Within r2SCAN, a P-for-Si substitution (next to 3 Ge and 1 Si) in SiGe in P3m1, trigonal (1 in 12) (remark: doubtful: the moment doesn't fit the electron count, so bands are partly filled on this k-mesh) is found to have a total spin moment m_s of the cell of 0.555 Bohr magnetons and a largest local magnetic moment (spin contribution) of 0.045 Bohr magnetons.
V3LiO6 in Pnnm, orthorhombic (double counting: fixed, kelvin: 600) was studied in PBEsol+DMFT at 600 K with a fixed double counting, where its share of the density of states projected onto magnetic ions at the poorer gap edge in dynamical mean-field theory (0 if there is no gap or a wide band sets it) equals 0.0 %.
Within r2SCAN, K3N in R-3c, rhombohedral (no spin) is found to have an average volume per atom of 48.3 A^3/atom. As measured, K3N (P63/mcm) has a volume of 49.98 Å³/atom (diffraction).
Within r2SCAN, Os3Zr3SiB2 in P-62m, hexagonal is found to have a net spin moment of 0.00 μB per atom.
Cd2CaAs2 in P-3m1, trigonal was studied in HSE06@PBE, where its calculated energy gap equals 1.00 eV.
Within r2SCAN with independent particles and HSE06's gap, at long wavelengths, AuRbS in Cmcm, orthorhombic (gap: HSE06, wavelength: 589, thickness: 500) is found to have an index of refraction n(λ → ∞) at the independent-particle level of 2.15 and a Δn(ω→0) in the IPA of 0.378.
Within PBEsol, NiYSb in F-43m, cubic (at 1.5 GPa) is found to have an average volume per atom of 20.3 A^3/atom. In experiments on NiYSb (F-43m) at ambient pressure, the volume is 20.96 Å³/atom (diffraction).
Within r2SCAN, arsenic-doped WSe2 with a dopant concentration of 10^17.5 cm⁻³, grown at 1100 °C with anion share 0.12 and a hydrogen partial pressure of 10^0 bar (remark: in holes, at the solubility limit) is found to have a common logarithm of the doping limit per cubic centimetre of 20.21.
Within phonons alone in r2SCAN, at 300 K, Ru3CeC in Pm-3m, cubic is found to have a r2SCAN electron mean free path at 300 K of 12.1 nm.
Sc3IF8 in Amm2, orthorhombic was studied in r2SCAN, where its E_f equals -3.92 eV per atom.
Within PBEsol, ZnMgO2 in R3m, rhombohedral (+0.8% biaxial strain in the (0001) plane) is found to have a calculated minimum vertical band gap of 1.532 eV. In experiments on ZnMgO2 (alloy, P63mc), the band gap is 4.5 eV (film).
Within perturbation theory for the dielectric response (r2SCAN), SrKP in P-62m, hexagonal is found to have a high-frequency dielectric constant ε_∞ used in the polaron model of 5.94.
Within r2SCANh, TiRa2PoO6 in P4mm, tetragonal is found to have an E_f of -2.59 eV per atom.
Within r2SCAN, for the best-conducting or the mean polarisation, InMg2Li2 in R3m, rhombohedral (remark: above a zero of ε1 at 1.09 eV that is too damped to count) is found to have an energy of the lowest-lying plasmon mode for the most conducting or the mean polarization of 11.12 eV.
Within r2SCAN+rVV10, Bi4Pt3Th3 in I-43d, cubic is found to have a ρ of 13.84 g/cc, a ΔE vs. competing phases of -142 meV atom⁻¹ and an atomization energy per atom of 5.80 eV per atom.
Be2NbScC2 in P-6m2, hexagonal was studied in r2SCAN, where its E_f equals -0.52 eV per atom.
Within r2SCAN, D022 Al3Ti in I4/mmm, tetragonal (remark: without LO-TO splitting) is found to have a highest Γ-point phonon frequency of 361 cm^-1.
Within PBEsol, NbTaSrLi2O7 in P4/mmm, tetragonal (2 + 2 superlattice) is found to have a hole effective mass m_h* harmonically averaged over directions of 1.642 m_e.
RuSc2B6 in P6/mmm, hexagonal was studied in PBE, where its ρ equals 5.07 g/cc, its ΔE vs. competing phases equals 117 meV atom⁻¹, its atomization energy per atom equals 6.47 eV per atom and its Fermi-level density of states equals 0.43 per eV per atom.
KLaTc2O6 in Cmmm was studied in r2SCAN, where its ρ equals 6.28 g/cc, its ΔE vs. competing phases equals -67 meV atom⁻¹ and its atomization energy per atom equals 5.76 eV per atom.
Within r2SCAN+U, Mn2CuF6 in P2_1/c, monoclinic (remark: the magnetic order is undecided) is found to have a net spin moment of 0.00 μB per atom.
Ni5Ti3 in Im-3m, cubic was studied in PBEsol, where its DOS near E_F (about ±0.2 eV) equals 1.168 states/eV per atom.
Ga4InP5 in I-4m2, tetragonal (on the lattice of InGa4As5) was studied in revPBE+D3(BJ), where its hole effective mass m_h* harmonically averaged over directions equals 0.130 m_e.
CrO2H in R3m, rhombohedral was studied in r2SCAN+U, where its ρ equals 4.06 g/cc and its ΔE vs. competing phases equals 9 meV atom⁻¹. In the lab, CrO2H (bracewellite, Pnma) shows a density of 4.286 g/cm³ (calculated from X-ray cell).